Computed values

r²SCAN+rVV10 gives BaGaSi (P-6m2) an electronic DOS in a window of about ±0.4 eV centered on the Fermi energy of 0.426 states/eV per atom. r2SCAN predicts that CaRhCoP2 (I-4m2) has a lowest ω_opt(Γ) (< 0 if imaginary) of 146.6 cm-1. r²SCAN+rVV10 gives In2S3 (indium(III) sulfide) (Cmc21) (temperature: 300 K) a heat-carrier mean free path (median) of 58 nm, a median velocity of the phonons responsible for heat conduction of 1.9 km/s and a κ-weighted median phonon relaxation time of 21 ps. r²SCAN+rVV10 gives Cs6RaBr8 (R-3) a ΔE_f of -2.09 eV atom⁻¹. r²SCAN+rVV10 and HSE06 gives CuC2S2O6F6 (Cu(OTf)2) (P-1) a maximum polar LO phonon wavenumber of 1337 cm-1. r2SCAN predicts that silicon substituting for gallium (next to 2 As and 2 P) in Ga3Al4PAs6 (Cm) (1 in every 6 substituted) (remark: doubtful) has a ΔE_sub of 1.64 eV. r²SCAN+rVV10 predicts that AgCuSbO4 (P2/c) has a total magnetic moment per atom of 0.00 Bohr magnetons per atom. r²SCAN with HSE06 band edges predicts that the Rh/CdTe(110) contact (remark: this method failed a lab check: a barrier's change between two contacts on one III–V crystal; this method failed a lab check: a barrier's change between two nitrides or other such compounds on Si or Ge) has an n-SBH of 0.0255 eV and a p-SBH of 1.22 eV. PBEsol predicts that ordered Sn0.2Ge0.8Te (Cm) (-1% [100] uniaxial strain) has a strain energy per atom of 0.403 meV atom⁻¹ and an axial stress under uniaxial loading (tensile positive) of -0.449 GPa. r2SCAN gives NiRhCu2 (C2/m) a Ni 3d orbital occupancy per atom of 8.8, an E_F-referenced center of mass of the occupied Ni 3d partial DOS of -1.70 eV, a Rh 4d orbital occupancy per atom of 8.4, an E_F-referenced center of mass of the occupied Rh 4d partial DOS of -2.80 eV, a Cu 3d orbital occupancy per atom of 9.7 and an E_F-referenced center of mass of the occupied Cu 3d partial DOS of -2.78 eV. r2SCAN gives ZnWN2 (P63/mmc) (at 300 K) a heat-carrier mean free path (median) of 20 nm, a median velocity of the phonons responsible for heat conduction of 2.8 km/s and a κ-weighted median phonon relaxation time of 6.2 ps. r2SCAN predicts that Rh2ZnSn (Fm-3m) has an average Bader volume of Rh of 17.0 Å³, an average Bader volume of Zn of 11.0 Å³ and an average Bader volume of Sn of 14.8 Å³. HSE06 predicts that Cd3ZnTe4 (Amm2) has a computed minimum vertical band gap of 1.548 eV. r²SCAN+rVV10 predicts that Ba2RhIrSi2 (P-4m2) has a ΔE_f of -0.83 eV atom⁻¹. r2SCAN gives CaTa4O11 (P6322) a ΔE_f of -3.22 eV atom⁻¹. r2SCAN predicts that Sr8CoMn2N8 (C2/m) has a C46 of 4.3 GPa. r2SCAN predicts that CaPd6Au5 (Immm) has a Ca 3d projected DOS at the Fermi level (states/eV per Ca atom) of 0.10, a Pd 4d projected DOS at the Fermi level (states/eV per Pd atom) of 0.29 and an Au 5d projected DOS at the Fermi level (states/eV per Au atom) of 0.13. HSE06+D3(BJ) predicts that C30H36Br2N2O4 (P-1) (at p = 1.5 GPa) has a computed minimum vertical band gap of 2.759 eV. r2SCAN gives ordered W0.75Mo0.25(011) surface (P2/m) (W termination above W and W and, on the other side, Mo termination above W) a mean specific surface energy of 3.65 J/m^2 and a mean surface stress (f_xx + f_yy)/2 (tension positive) of 3.3 N/m. r2SCAN gives NiCu2Zn (P4/mmm) a total magnetic moment per atom of 0.00 Bohr magnetons per atom. r²SCAN+rVV10 predicts that Sn3S4 (R-3m) has a Drude plasma energy ħΩ_p of 2.26 eV, a Fermi velocity v_F (rms) of 4.05 ×10⁵ m/s, a figure of merit ρ_0λ of 42.4 ×10⁻¹⁶ Ω m², a lowest plasma frequency ω_p of 1.52 eV, a largest principal plasma frequency of 2.56 eV and a ρλ product along the best axis of 33.5 ×10⁻¹⁶ Ω m². r2SCAN gives BaAg2Bi2O6 (C2/m) a real part of the dielectric function at 633 nm of 3.7 and an ε_2 at 633 nm of 1.6. rVV10 predicts that ordered Si0.25Ge0.75S2 (I-42m) has a CBM effective mass of 0.25 m_e. r2SCAN gives Sr3Mn2ZrO9 (P-3m1) a Curie–Weiss θ of -299 K and a spin-wave velocity v_sw (maximum) of 15 km/s. HSE06 predicts that Na2Mg2F7 (Fd-3m) has a computed spin-resolved band gap (one channel) of 9.51 eV. r²SCAN+rVV10 gives C20H12N4NiS8 (P-1) a Ni 3d projected DOS at the Fermi level (states/eV per Ni atom) of 0.78, a C 2p projected DOS at the Fermi level (states/eV per C atom) of 0.059, a N 2p projected DOS at the Fermi level (states/eV per N atom) of 0.041, a H 1s projected DOS at the Fermi level (states/eV per H atom) of 0.007 and a S 3p projected DOS at the Fermi level (states/eV per S atom) of 0.36. r²SCAN with spin–orbit coupling predicts that hole-type charge carriers in CaRhIn4 (Pmma) (remark: The undoped crystal's own electrons and holes change the coefficient by 10 μV/K or more up to 10²¹ per cm³ at 300 K, up to 10²¹ at 600 K and up to 10²¹ at 900 K, and the second set's often at heavier doping and lower temperature too. Those values, of which some even have their sign reversed, hang on the overlap, and on giving electrons and holes the same relaxation time. HSE06 gives these bands no gap) has a peak thermoelectric power factor per relaxation time at 300 K of 0.0029 ×10¹⁰ W/(m K² s), a peak thermoelectric power factor per relaxation time at 600 K of 0.048 ×10¹⁰ W/(m K² s) and a peak thermoelectric power factor per relaxation time at 900 K of 0.17 ×10¹⁰ W/(m K² s). r²SCAN+SOC gives Mg6IrRh2Cu3 (C2/m) (at p = 6 GPa) an electronic DOS in a window of about ±0.4 eV centered on the Fermi energy of 0.308 states/eV per atom. PBEsol gives CoNi2Fe3 (C2/m) an electronic DOS in a window of about ±0.4 eV centered on the Fermi energy of 1.161 states/eV per atom, a spin polarization near E_F of -13.91 %, a G_H of 86.05 GPa, a modulus of elasticity (Hill average) of 224.6 GPa, a highest Gamma-point phonon wavenumber of the calculated cell of 309.6 cm-1 and a highest spin moment of any atom of 2.545 μB. r2SCAN predicts that infinite-layer CaCuO2 (remark: without LO-TO splitting) has a highest phonon wavenumber at q = 0 (without LO–TO splitting) of 602 cm-1. In the lab, CaCuO2 (infinite-layer, P4/mmm) shows a highest zone-centre phonon of 573 cm⁻¹ (film, 300 K, infrared reflectivity). r²SCAN+U gives K3Mn4F12 (Im-3m) a closest Mn–F contact distance of 2.06 Å and a closest K–F contact distance of 2.82 Å. r2SCAN predicts that SrIr4Ge6 (I-42m) has an unscreened free-carrier plasma energy ħω_p of 2.98 eV, a minimum Drude plasma frequency over polarization directions of 1.15 eV, an energy of the lowest plasmon mode of 18.44 eV, a solar-weighted absorptance of an optically thick sample of 56 %, a visible light transmission (VLT) through a 10 nm film of 24 % and an energy width ΔE of the hyperbolic window of 0.10 eV.